First-principles data

PET-MAD-S 1.6 (machine-learned potential) predicts that HgH2 (P42/mnm, #136) has a mean atomic volume of 15.6 Å³ per atom.

HSEsol predicts that RbK2Cd3Sb3 (P-6m2, #187) has a mean atomic volume of 34.6 Å³ per atom.

r²SCAN gives U2CN2 (P-3m1, #164) a mean atomic volume of 13.9 Å³ per atom.

r2SCAN+rVV10 gives ordered PbTe0.75S0.25 (Pm-3m, #221) a mean atomic volume of 32.4 Å³ per atom.

PET-OMat-S (machine-learned potential) predicts that antifluorite K2Se (Fm-3m, #225) (2 GPa) has a mean atomic volume of 35.1 Å³ per atom. Experiment gives K2Se (Fm-3m) at ambient pressure a volume of 37.69 Å³/atom (diffraction).

r2SCAN+rVV10 gives Rb2HgS2 (Pbam) a mean atomic volume of 31.9 Å³ per atom.

GGA-PBE gives Cs2SrV4O12 (P4/mmm, #123) a mean atomic volume of 19.2 Å³ per atom. When it is measured, the volume is 18.40 Å³/atom (diffraction).

MACE-MPA-0 (machine-learned potential) gives YLuO3 (R3c) a mean atomic volume of 14.2 Å³ per atom.

r2SCAN+rVV10 predicts that double perovskite Ba2ScNbO6 has a mean atomic volume of 13.8 Å³ per atom.

r²SCAN gives NaOH (Pnma, #62) a mean atomic volume of 9.9 Å³ per atom. When NaOH (P21/m) is measured, the volume is 10.98 Å³/atom (diffraction).

LDA predicts that BN (F-43m) (+2% biaxial strain in the (111) plane) has a mean atomic volume of 5.9 Å³ per atom. As measured, unstrained BN (F-43m) has a volume of 5.91 Å³/atom (diffraction).

r2SCAN+rVV10 predicts that delafossite AgGaO2 (R-3m, #166) has a mean atomic volume of 11.8 Å³ per atom. In experiments on AgGaO2 (Pna21), the volume is 13.59 Å³/atom (293 K, diffraction).

LDA predicts that L10 PtZn (2.5 GPa) has a mean atomic volume of 13.4 Å³ per atom. Measurements on PtZn (P4/mmm) at ambient pressure find a volume of 14.40 Å³/atom (diffraction).

r²SCAN gives Sr2GaHf2N5 (P3m1, #156) a mean atomic volume of 13.8 Å³ per atom.

r²SCAN predicts that MoRu2Al (Fm-3m, #225) has a mean atomic volume of 14.0 Å³ per atom.

GGA-PBE gives Co2VSi (Fm-3m) a mean atomic volume of 11.4 Å³ per atom.

r2SCAN+rVV10 gives BaV3S6Cl2 (P321, #150) a mean atomic volume of 20.9 Å³ per atom.

GGA-PBE predicts that Na3VS4 (I-43m, #217) has a mean atomic volume of 22.3 Å³ per atom. Experimentally, Na3VS4 (P-421c) has a volume of 22.65 Å³/atom (293 K, diffraction).

r2SCAN+rVV10 predicts that Cu2IO6 (C2, #5) has a mean atomic volume of 10.6 Å³ per atom.

GGA-PBEsol predicts that B2 MgAg (Pm-3m, #221) has a mean atomic volume of 17.7 Å³ per atom. Experiment gives MgAg (Pm-3m) a volume of 16.85 Å³/atom (diffraction).

r²SCAN predicts that Ra9Pr4W11O48 (P1, #1) has a mean atomic volume of 17.0 Å³ per atom.

r²SCAN predicts that Na2LiAuSe2 (Ibam) has a mean atomic volume of 23.5 Å³ per atom.

GGA-PBE gives HfNb3O8 (Pmmm) (+1.6% biaxial strain in the (001) plane) a mean atomic volume of 12.6 Å³ per atom.

PBE+D3(BJ) predicts that rock-salt NaCl (Fm-3m, #225) has a mean atomic volume of 21.7 Å³ per atom. Experimentally, NaCl (Fm-3m) has a volume of 22.42 Å³/atom (295 K, diffraction).

r2SCAN+U predicts that Cs2NiPdF6 (R-3m, #166) has a mean atomic volume of 16.8 Å³ per atom.

r²SCAN predicts that Eu2SeF2 (P-3m1, #164) has a mean atomic volume of 21.2 Å³ per atom.

GGA-PBE gives RbMnSb (P4/nmm, #129) a mean atomic volume of 31.8 Å³ per atom. Measurements on it find a volume of 31.60 Å³/atom (diffraction).

r²SCAN gives Ag2PbO2 (C2/c, #15) a mean atomic volume of 17.7 Å³ per atom. Experiment gives Ag2PbO2 (C2/c) a volume of 17.34 Å³/atom (diffraction).

r²SCAN gives TiBe5 (P6/mmm) a mean atomic volume of 9.4 Å³ per atom.

MACE-MPA-0 (machine-learned potential) predicts that half-Heusler TiNiSn (F-43m) has a mean atomic volume of 17.5 Å³ per atom. In the lab, TiNiSn (F-43m) shows a volume of 17.44 Å³/atom (diffraction).

r2SCAN+rVV10 gives Cs3MgCl5 (I4/mcm, #140) a mean atomic volume of 33.8 Å³ per atom.

HSEsol predicts that RbZn3ScS5 (R3m, #160) has a mean atomic volume of 21.0 Å³ per atom.